{"formula": "beta-MnO2", "sg": "P42/mnm", "xc": "PBEsol, harmonic, at constant volume", "PBEsol harmonic phonon heat capacity C_V at 298 K [J/(mol K)]": 52.8, "experiment": "heat capacity 54 J/(mol K) (β, 298 K)"}
{"formula": "zinc blende GeSi", "xc": "PBEsol, harmonic, at constant volume", "PBEsol harmonic phonon heat capacity C_V at 298 K [J/(mol K)]": 43.0}
{"formula": "Ti5CN4", "sg": "R-3m", "xc": "PBEsol, harmonic, at constant volume", "PBEsol harmonic phonon heat capacity C_V at 298 K [J/(mol K)]": 179}
{"formula": "B4 magnesium selenide (MgSe)", "xc": "PBEsol, harmonic, at constant volume", "PBEsol harmonic phonon heat capacity C_V at 298 K [J/(mol K)]": 46.0, "experiment": "MgSe (rock salt, Fm-3m): heat capacity 47.98 J/(mol K) (298 K)"}
{"formula": "Zr7Sr2O16", "sg": "P-1", "xc": "PBEsol, harmonic, at constant volume", "PBEsol harmonic phonon heat capacity C_V at 298 K [J/(mol K)]": 488}
{"formula": "La2SbTe", "sg": "R-3m", "xc": "PBEsol, harmonic, at constant volume", "PBEsol harmonic phonon heat capacity C_V at 298 K [J/(mol K)]": 97.6}
{"formula": "Be2Co4Ge3", "sg": "R-3m", "xc": "PBEsol, harmonic, at constant volume", "PBEsol harmonic phonon heat capacity C_V at 298 K [J/(mol K)]": 196.2}
{"formula": "layered lithium cobalt dioxide (LiCoO2)", "sg": "R-3m", "xc": "PBEsol, harmonic, at constant volume", "PBEsol harmonic phonon heat capacity C_V at 298 K [J/(mol K)]": 72.0, "experiment": "heat capacity 71.56 J/(mol K) (298.15 K, adiabatic calorimetry)"}
{"formula": "magnesium dioxide (MgO2)", "sg": "Pa-3", "xc": "PBEsol, harmonic, at constant volume", "PBEsol harmonic phonon heat capacity C_V at 298 K [J/(mol K)]": 54.0}
{"formula": "Sc2Co", "sg": "I4/mcm", "xc": "PBEsol, harmonic, at constant volume", "PBEsol harmonic phonon heat capacity C_V at 298 K [J/(mol K)]": 71.1}